[DFT (r2SCAN)] Sr2Bi2O2Se3 in C2/m: average volume per atom = 24.8 Å³/atom; vs measured: Sr2Bi2O2Se3 (P21/c): volume 24.33 Å³/atom (295 K, diffraction)
[DFT (r2SCAN)] TiMo4Al in C2/m, -0.75% uniaxial strain along [001]: lattice parameter a = 9.843 Å, cell parameter along the b axis = 3.178 Å, unit-cell edge length c = 6.270 Å, density = 8.150 g/cm3, average nearest-neighbor distance ⟨d_NN⟩ = 2.652 Å, shortest Mo–neighbor distance in the first coordination shell = 2.611 Å
[r²SCAN+rVV10] Al0.38Y0.32Si0.3OxNy glass (N/(N+O) = 0.13) (remark: a learned potential made the glass): ε_∞ = 3.21, relative permittivity ε_r (static) = 10.5
[DFT (r2SCAN)] Bi5O7(NO3) in P21/c: formation energy relative to the convex hull = 0.0 meV per atom, cohesive energy = 3.91 eV per atom, density = 7.60 g/cm3, formation energy E_f calculated with spin–orbit coupling (SOC) = -0.987 eV per atom
[r²SCAN with spin–orbit coupling] Zn2Si2SbAs3 in C2 (remark: The undoped crystal's own electrons and holes change the coefficient by 10 μV/K or more up to 10¹⁸ per cm³ at 900 K, and the second set's often at heavier doping and lower temperature too. Those values hang on the gap, and on giving electrons and holes the same relaxation time. r2SCAN usually makes a gap too narrow. HSE06 gives these bands a gap of 1.29 eV): Seebeck coefficient α at 600 K without doping = -251 μV K⁻¹, Seebeck coefficient α at 900 K without doping = -166 μV K⁻¹
[DFT (PBEsol)] 27R-SiC in R3m, +1.5% uniaxial strain along [1-100]: lowest optical phonon frequency at Γ (imaginary shown as negative) = 97.57 cm⁻¹
[DFT (r2SCAN)] AlN in P63mc, Mo migration by the interstitial mechanism, wurtzite, charge +2, unpaired electrons: 2: migration energy in the (0 0 1) plane = 2.25 eV, upper-bound migration barrier for 3D percolation = 2.80 eV
[hybrid DFT (HSE06)] Mg2GaSi in Amm2, -0.75% [100] uniaxial strain: DOS within ~0.2 eV of E_F = 0.153 states/eV per atom, mean Fermi speed = 10.55 10⁵ m/s, strain energy E_s = 0.380 meV per atom, uniaxial stress σ (positive in tension) = -0.918 GPa
[DFT (r2SCAN)] Na5CoO2S in P4/mmm: antiferromagnetic ordering temperature = 11 K, T_ord (mean field) = 30 K, Θ_CW = -39 K, magnon bandwidth = 7.8 meV, maximum spin-wave velocity = 3.8 km/s
[r²SCAN with HSE06 band edges] SrMg2S3 in P-3m1, substitutional Ho on the Sr site, under the most favorable growth conditions for the defect (remark: further charges may be stable): defect formation energy at the valence band maximum (q = +1) = -2.80 eV, defect formation energy at the valence band maximum (q = 0) = 0.25 eV, defect formation energy at the valence band maximum (q = -1) = 4.19 eV
[AM05] YScAu in I4mm: DOS within ~0.2 eV of E_F = 1.714 states/eV per atom, mean Fermi speed = 2.021 10⁵ m/s
[r²SCAN+rVV10] Hf0.53Y0.47OxNy glass (N/(N+O) = 0.1) (remark: a learned potential made the glass): constant-volume specific heat (harmonic approximation, 500 K) = 0.371 kJ/(kg K), constant-volume specific heat (harmonic approximation, 600 K) = 0.382 kJ/(kg K)
[DFT (r2SCAN)] YGa5Al in P4/mmm: nearest-neighbour bond length d(Ga–Al) = 2.62 Å, nearest-neighbour Ga–Ga distance = 2.75 Å, nearest-neighbour bond length d(Y–Ga) = 3.01 Å
[r²SCAN+rVV10 with HSE06 band edges] BaZnOS (011) [Cmcm]/KDyS2 (0001) [R-3m] interface (remark: 4f levels left out): valence band offset E_v(BaZnOS) − E_v(KDyS2) = -0.46 eV, conduction band offset E_c(BaZnOS) − E_c(KDyS2) = -0.24 eV
[hybrid DFT (HSE06)] YSc4 in C2/m: DOS within ~0.4 eV of E_F = 1.435 states/eV per atom
[hybrid DFT (HSE06)] amorphous HfSiO4, Si on Hf's site (remark: this method failed its lab check; a learned potential made the glass): standard deviation of the thermodynamic transition level ε(0/-2) with respect to the VBM, over sites = 0.28 eV
[DFT (r2SCAN)] Sm5As2O10Cl in C2/m (remark: 4f levels left out): computed direct gap E_g^dir = 3.75 eV
[DFT (r2SCAN)] LaGa2 in P6/mmm, (10-11) surface, outermost layer Ga, subsurface La: surface energy per unit area = 0.99 J/m2
[r²SCAN with spin–orbit coupling] Ta6FeAl in Pm-3: orbital magnetic moment of iron with spins along the a axis = 0.068 Bohr magnetons
[r²SCAN+U] Mg2ScWO6 in P1: upper limit of the energy barrier to polarisation reversal = 81.3 meV per atom
[DFT (PBEsol)] TaGe2 in P3212, substitutional Li on the Ge site, 1-in-18 replacement: substitution energy = 0.21 eV
[DFT (PBEsol)] Li4Co4RuSi in P2/m: largest local moment = 1.20 Bohr magnetons, magnetic polarization J = 0.49 T, magnitude of the spin polarization at the Fermi level = 60 %
[DFT (r2SCAN)] Sm6WO12 in R-3 (remark: 4f levels left out): computed E_gap = 3.36 eV
[optB88-vdW] Sn3SeS5 in R3: lowest optical phonon frequency at Γ (imaginary shown as negative) = 63.72 cm⁻¹
[r²SCAN+U] Rb3CrF7 in P4/mbm, (110) surface, outermost layer half a plane of Rb2F2, subsurface Rb, from the bulk band edges: conduction band minimum below the vacuum level = 5.10 eV
[PET-MAD-S 1.6 (machine-learned potential)] Zr2WSi2 in P4/mbm: E_form = -0.78 eV per atom
[r²SCAN+D3(BJ)] CTe2 in P42/mnm: lattice parameter a = 5.994 Å, unit-cell edge length c = 6.075 Å, density = 4.065 g/cm3, average nearest-neighbor distance ⟨d_NN⟩ = 1.900 Å
[optB86b-vdW] Hf3PbO8 in Immm, (001) in-plane biaxial strain of -1%: computed E_gap = 1.58 eV
[DFT (r2SCAN)] SrSiTeO6 in P312, (11-20) surface, outermost layer O, subsurface O and O: surface energy per unit area = 1.26 J/m2
[hybrid DFT (HSE06)] Sc2In3 in P4/m, neutral In-site vacancy (next to 8 In and 4 Sc), supercell size: 30 atoms: DOS within ~0.4 eV of E_F = 0.483 states/eV per atom
[r²SCAN with spin–orbit coupling] MoCrPt6 in P4/mmm: orbital moment μ_L of Cr for spins parallel to the c axis = 0.061 Bohr magnetons, orbital magnetic moment of chromium with spins along the a axis = 0.073 Bohr magnetons
[DFT (r2SCAN)] Ag2P2O7 in C2/m, (001) surface, ending in half a plane of Ag over 2 O, from the bulk band edges: conduction band minimum below the vacuum level = 6.49 eV